{"formula": "boron nitride", "sg": "F-43m, no. 216", "xc": "revPBE", "volume [Å³ per atom]": 6, "expt.": "volume 5.91 Å³/atom (diffraction)"}
{"formula": "Ta2ReS6", "sg": "Cm", "xc": "r2SCAN+D3(BJ)", "volume [Å³ per atom]": 18}
{"formula": "Fe₂RhRuP₄", "sg": "Pm, no. 6", "xc": "MACE-MPA-0 (machine-learned potential)", "volume [Å³ per atom]": 13}
{"formula": "ZnHg₂Cd₂Se₅", "sg": "Cm, no. 8", "xc": "vdW-DF2", "volume [Å³ per atom]": 32}
{"formula": "Pb₂La₆C", "sg": "Fm-3m, no. 225", "xc": "r2SCAN", "volume [Å³ per atom]": 31}
{"formula": "AuHgRbS₂", "sg": "Cmme, no. 67", "xc": "MACE-MPA-0 (machine-learned potential)", "volume [Å³ per atom]": 30}
{"formula": "BaSrAu4", "sg": "P6/mmm", "xc": "r2SCAN", "volume [Å³ per atom]": 27}
{"formula": "niobium oxide phosphate", "sg": "C222₁, no. 20", "xc": "r2SCANh", "volume [Å³ per atom]": 11, "expt.": "NbPO5 (P4/n): volume 11.97 Å³/atom (298 K, diffraction)"}
{"formula": "MoMgSrCdO₆", "sg": "F-43m, no. 216", "xc": "MS0", "volume [Å³ per atom]": 12}
{"formula": "CsInSe2", "sg": "C2/c", "xc": "r2SCAN+rVV10", "volume [Å³ per atom]": 35}
{"formula": "Al₂ZrSc₉", "sg": "P4/mmm, no. 123", "xc": "r2SCAN", "volume [Å³ per atom]": 23}
{"formula": "IGZO", "sg": "R3m, no. 160", "case": "uniaxial strain ε = -0.75% along [1-100]", "xc": "r2SCAN", "volume [Å³ per atom]": 12}
{"formula": "BaAgGa3", "sg": "I4mm", "xc": "optB88-vdW", "volume [Å³ per atom]": 24}
{"formula": "TlCu₂Nd₂", "sg": "P4/mbm, no. 127", "case": "nonmagnetic calculation", "xc": "r2SCAN", "volume [Å³ per atom]": 23}
{"formula": "Pt₆RuFe", "sg": "C2/m, no. 12", "xc": "r2SCAN", "volume [Å³ per atom]": 15}
{"formula": "Au3MoTe3", "sg": "Pm", "xc": "PBEsol", "volume [Å³ per atom]": 22}
{"formula": "VAu", "sg": "P4/nmm", "case": "at 8 GPa", "xc": "r2SCAN", "volume [Å³ per atom]": 15}
{"formula": "CdNiCl5", "sg": "C2/c", "xc": "r2SCAN+U", "volume [Å³ per atom]": 24}
{"formula": "Au₃MgY₂", "sg": "P-3m1, no. 164", "xc": "r2SCAN", "volume [Å³ per atom]": 21}
{"formula": "CrCdF₆", "sg": "R-3, no. 148", "xc": "r2SCAN+rVV10", "volume [Å³ per atom]": 13, "expt.": "volume 13.42 Å³/atom (diffraction)"}
{"formula": "MAX-phase V₂CGe", "case": "under 6 GPa", "xc": "LDA", "volume [Å³ per atom]": 11}
{"formula": "Pd₂SrGe₂", "sg": "I4/mmm, no. 139", "xc": "r2SCAN", "volume [Å³ per atom]": 20}
{"formula": "Ga₁₂NiY₄", "sg": "Im-3m, no. 229", "xc": "r2SCAN", "volume [Å³ per atom]": 18}
{"formula": "IrLaCl", "sg": "P-3m1, no. 164", "xc": "r2SCAN+rVV10", "volume [Å³ per atom]": 27}
{"formula": "Ga₂FeMnTh", "sg": "I-4m2, no. 119", "xc": "r2SCAN", "volume [Å³ per atom]": 19}
{"formula": "C₅₂H₄₆O₄", "sg": "P-1, no. 2", "xc": "rVV10", "remark": "doubtful: the cell isn't fully relaxed", "volume [Å³ per atom]": 9, "expt.": "volume 9.51 Å³/atom (100 K, diffraction)"}
{"formula": "BaLaCuS2Se", "sg": "Cmcm", "xc": "HSE06", "volume [Å³ per atom]": 27}
{"formula": "LaCuAuGe2", "sg": "I-4m2", "xc": "r2SCAN+rVV10", "volume [Å³ per atom]": 19}
{"formula": "LaYCu2O4", "sg": "P-3m1", "xc": "r2SCAN+D3(BJ)", "volume [Å³ per atom]": 17}
{"formula": "KNaCmF₆", "sg": "P-3, no. 147", "xc": "r2SCAN", "volume [Å³ per atom]": 14}
{"formula": "Sr3SiO", "sg": "Pnma", "case": "-1.2% biaxial strain in the (001) plane", "xc": "r2SCAN", "volume [Å³ per atom]": 25, "expt.": "unstrained Sr3SiO (Pnma): volume 25.54 Å³/atom (diffraction)"}
{"formula": "platinum monosulfide", "sg": "P4₂/m, no. 84", "case": "biaxial ε_∥ = +2%, (100) plane", "xc": "PET-OMAD-S (machine-learned potential)", "volume [Å³ per atom]": 17, "expt.": "unstrained PtS (P42/mmc): volume 18.36 Å³/atom (diffraction)"}